According to r²SCAN+D3(BJ), NbTeBr<sub>3</sub> (P2/c) has a cell length a of 6.669 Å, a unit-cell parameter b of 7.180 Å and a lattice constant c of 12.61 Å. According to r²SCAN+rVV10, the (101) face of LaYSe<sub>3</sub> (Pnma) (La (out of LaSe<sub>2</sub>) termination above 2 Se (out of LaSe<sub>2</sub>) and Se) has a mean in-plane tensile surface stress of 0.3 N/m. At the DFT (r2SCAN) level, La<sub>6</sub>In<sub>5</sub>Al (Immm) shows a R(450 nm) of 59 %, a R(550 nm) of 62 %, a R(633 nm) of 56 % and a R(650 nm) of 57 %. According to PET-OMat-S (machine-learned potential), Fe<sub>2</sub>PtPdSi<sub>2</sub> (P4mm) has a Voigt–Reuss–Hill shear modulus of 46.49 GPa, a Hill-averaged Young's modulus of 128.6 GPa, an elastic tensor component C<sub>11</sub> of 231.3 GPa, an elastic tensor component C<sub>12</sub> of 173.6 GPa, an elastic tensor component C<sub>13</sub> of 141.9 GPa and an elastic tensor component C<sub>33</sub> of 271.4 GPa. According to r²SCAN+rVV10, Bi<sub>7</sub>IrBr<sub>12</sub> (R-3m) has an average volume per atom of 33.4 A^3/atom. At the DFT (r2SCAN) level, α-Fe<sub>6</sub>Ga<sub>5</sub> (300 K) shows a median heat-carrier MFP of 20 nm, a median velocity of the phonons responsible for heat conduction of 2.6 km s⁻¹ and a κ-weighted median phonon relaxation time of 6.3 ps. At the RS-DDH level, δ-GaSe (P63mc) (-2% uniaxial strain along [11-20]) shows a calculated band gap of 2.06 eV. In the lab, GaSe (P63mc) shows a band gap of 2.3 eV (film, 3 layers, 77 K, scanning tunnelling spectroscopy). At the DFT (r2SCAN) level, Sc<sub>5</sub>MgPd<sub>4</sub> (P4/mmm) shows a R(450 nm) of 25 %, a R(550 nm) of 49 %, a R(633 nm) of 59 % and a R(650 nm) of 60 %. At the DFT (r2SCAN) level, Li<sub>2</sub>YBiS<sub>4</sub> (P2/m) shows an average Bader volume per Li atom of 4.0 Å3, an average Bader volume per Y atom of 14.3 Å3, an average Bader volume per Bi atom of 20.9 Å3 and an average Bader volume per S atom of 31.3 Å3. According to DFT (r2SCAN), the neutral point defect V<sub>Cu</sub> in AgCu<sub>2</sub>PS<sub>4</sub> (Pmn2<sub>1</sub>) (Cu-rich conditions) has a formation energy before geometry optimization of 0.63 eV. At the DFT (r2SCAN) level, BaPdRhO6 (P312) shows a distance to the convex hull of 95 meV atom⁻¹, a cohesive energy per atom of 4.33 eV/atom and a ρ<sub>calc</sub> of 5.44 g/cc. At the DFT (r2SCAN) level, CoCr<sub>4</sub>Te<sub>8</sub> (P-3m1) shows a bulk modulus B<sub>0</sub> of 43 GPa.